Formula	Symmetry	Case	Method	Remark	Result	observed
RbSc3F10	No. 51	-	r2SCAN shifted to the HSE06 gap	-	direct-transition absorption onset at α = 1 × 10⁴ cm⁻¹ 8.72 eV; calculated absorption edge offset above Eg 0.49 eV; direct-transition absorption onset at α = 10 × 10⁴ cm⁻¹ 9.20 eV; linear absorption coefficient (direct transitions, 589 nm) 0.00 per μm; maximum theoretical PV efficiency for a 0.5-micrometer-thick absorber (direct absorption only) 0.0 %	-
SrCuAtO6	No. 149	-	r2SCAN shifted to the HSE06 gap	-	direct-transition absorption onset at α = 1 × 10⁴ cm⁻¹ 2.83 eV; calculated absorption edge offset above Eg 0.07 eV; direct-transition absorption onset at α = 10 × 10⁴ cm⁻¹ 2.97 eV; linear absorption coefficient (direct transitions, 589 nm) 0.00 per μm; maximum theoretical PV efficiency for a 0.5-micrometer-thick absorber (direct absorption only) 6.3 %	-
Co2Mn3O8	No. 31	-	r2SCAN+U	-	spontaneous electric polarisation (Ps) 14.7 μC/cm2; switching energy barrier ΔE (upper limit) 19.8 meV/atom	-
Pd12InGa3	P4/mmm	-	r2SCAN	-	average interband contribution to Im(ε) in the 800–2500 nm range 27	-
BeZnSn2As4	No. 82	-	r2SCAN	-	shear modulus 41 GPa; Young's modulus of elasticity 101 GPa	-
HfTi2Pd4Sb4	No. 121	-	r2SCAN+SOC	The undoped crystal's own electrons and holes change the coefficient by 10 μV/K or more up to 10¹⁸ per cm³ at 600 K and up to 10¹⁹ at 900 K, and the second set's often at heavier doping and lower temperature too. Those values hang on the gap, and on giving electrons and holes the same relaxation time	Seebeck coefficient α at 600 K without doping 103 μV/K; Seebeck coefficient α at 900 K without doping 69 μV/K	-
RuIrF6	R-3	-	r2SCAN shifted to the HSE06 gap	-	n(0) 2.10; high-frequency dielectric constant ε∞ 4.42; n at 589 nm 2.34; double refraction at long wavelengths 0.057; Δn(589 nm) 0.076; direct-transition absorption onset at α = 1 × 10⁴ cm⁻¹ 2.49 eV	-
CaZn2Sb2	No. 164	-	r2SCAN	-	calculated minimum direct band gap 0.14 eV; calculated energy gap including spin-orbit interaction 0.00 eV	band gap 0.26 eV (polycrystal, thermal gap from the Seebeck maximum)
RaB6	Pm-3m	-	r2SCAN	-	calculated E_gap 0.35 eV	-
ScMoO2	C2/c	-	HSE06	-	calculated E_gap 0.00 eV	-
Sr2YbNbO6	P21/c	-	r2SCAN	-	unsigned on-site spin magnetic moment (Yb, w/ SOC) 0.86 Bohr magnetons	-
Pb4CdSe5	R-3m	-	PBEsol	doubtful: the gap is so narrow that the bands may be inverted	hole eff. mass (directional harmonic avg.) 0.166 m0	-
NaCaY2Mn2Zr2O12	No. 9	(11-1) face	r2SCAN	may be polar	γ_surf 1.22 J/m²	-
MgNb4O10	No. 1	n-type conduction	HSE06+SOC	-	S at carrier concentration 1e+18 cm⁻³ and T = 600 K -681 μV/K; S at carrier concentration 1e+19 cm⁻³ and T = 600 K -483 μV/K; S at carrier concentration 1e+20 cm⁻³ and T = 600 K -286 μV/K; S at carrier concentration 1e+21 cm⁻³ and T = 600 K -104 μV/K	-
Rb2Np2O7	No. 74	-	r2SCAN+U	-	volume 17.3 A^3/atom	-
AgSiF6	P-1	-	r2SCAN	-	phonon free energy Fph(50 K) 65 meV/atom; phonon free energy Fph(100 K) 62 meV/atom; phonon free energy Fph(200 K) 51 meV/atom; phonon free energy Fph(298 K) 33 meV/atom; phonon free energy Fph(600 K) -60 meV/atom; phonon free energy Fph(1000 K) -239 meV/atom	-